Calculated properties

Calculations on a (210) slab of MnCoAs (manganese cobalt arsenide) [Pnma] with DFT-r2SCAN yield an E_vac − EF of 4.42 eV.
With r2SCAN+rVV10 with HSE06 band edges, we obtain for MgSb2O6(001) covered by Ag3Sn(001), lattice match 2 (remark: this method failed a lab check: a barrier's change between two metals on one substrate) a ΦBn of 0.723 eV and a ΦBp of 2.55 eV.
Calculations on 6H-Ba3CoSb2O9 with DFT-HSE06 yield a largest sphere-integrated Co moment magnitude of 2.65 μ_B. As measured, Ba3CoSb2O9 (P63/mmc) has an ordered moment of 1.35 μB (6-layer polytype, for Co, 2.3 K, powder neutron diffraction).
Calculations on K3DyV2O8 (potassium dysprosium vanadium oxide) [P-3m1] with DFT-r2SCAN yield an average electron effective mass of 1.80 mₑ.